formula, source, unit-cell volume
"Rb2WBr6 (cubic, Fm-3m, 36 atoms per cell)", lab-measured, "1158 Å³, or 32.16 Å³ per atom"
"Al5C3N (hexagonal, P63mc, 18 atoms per cell)", lab-measured, "202 Å³, or 11.22 Å³ per atom"
"ZrH2 (body-centred tetragonal, I4/mmm, Z = 2, X-ray diffraction)", lab-measured, "55.68 Å³, or 9.28 Å³ per atom"
"Cs3CoBr5 (I4/mcm, Z = 4, single crystal, 4.2 K, single-crystal neutron diffraction)", lab-measured, "1346 Å³, or 37.39 Å³ per atom"
"Pd (Fm-3m, 4 atoms per cell)", lab-measured, "58.41 Å³, or 14.60 Å³ per atom"
"H15C6NO2 (P-1, 48 atoms per cell, diffraction)", lab-measured, "422.9 Å³, or 8.81 Å³ per atom"
"Al3Fe2Si3 (P21/c, 64 atoms per cell, 294 K, diffraction)", lab-measured, "865 Å³, or 13.52 Å³ per atom"
"RbGa2P5O16 (Pc, 48 atoms per cell, diffraction)", lab-measured, "643.9 Å³, or 13.42 Å³ per atom"
"Sr2PbGe2 (Cmmm, Z = 2, single crystal, single-crystal XRD)", lab-measured, "287.5 Å³, or 28.75 Å³ per atom"
"LiAlGeO4 (R-3, hexagonal axes, Z = 18, diffraction)", lab-measured, "1509 Å³, or 11.98 Å³ per atom"
"Sr3TeO6 (P-1, 80 atoms per cell, 296 K, diffraction)", lab-measured, "1149 Å³, or 14.36 Å³ per atom"
"TeO2 (Pbca, 24 atoms per cell, diffraction)", lab-measured, "361.3 Å³, or 15.05 Å³ per atom"
"LaSiNO2 (P63/mcm, Z = 6, diffraction)", lab-measured, "441.9 Å³, or 14.73 Å³ per atom"
"NdCu3Ru4O12 (Im-3, Z = 2, diffraction)", lab-measured, "414.3 Å³, or 10.36 Å³ per atom"
"MgCr2O4 (spinel, Fd-3m, Z = 8)", lab-measured, "575.1 Å³, or 10.27 Å³ per atom"
"KYbMo2O8 (Pbcn, 48 atoms per cell, 273 K, diffraction)", lab-measured, "726.2 Å³, or 15.13 Å³ per atom"
"HoBRh3 (Pm-3m, Z = 1, diffraction)", lab-measured, "71.99 Å³, or 14.40 Å³ per atom"
"RhPb2 (I4/mcm, 12 atoms per cell, diffraction)", lab-measured, "259.7 Å³, or 21.64 Å³ per atom"
"CsNiCl3 (BaNiO3 type, P63/mmc, Z = 2)", lab-measured, "264.5 Å³, or 26.45 Å³ per atom"
"Na2O2 (P-62m, 12 atoms per cell)", lab-measured, "149.8 Å³, or 12.48 Å³ per atom"
"ZnS (zincblende, F-43m, Z = 4)", lab-measured, "157.9 Å³, or 19.74 Å³ per atom"
"Cr2B (CuAl2 type, I4/mcm, 12 atoms per cell)", lab-measured, "115.8 Å³, or 9.65 Å³ per atom"
"CH (P21/c, Z = 32, 296 K, diffraction)", lab-measured, "564.5 Å³, or 8.82 Å³ per atom"
"CaV2H8O10 (P-1, 42 atoms per cell, 298 K, diffraction)", lab-measured, "425.4 Å³, or 10.13 Å³ per atom"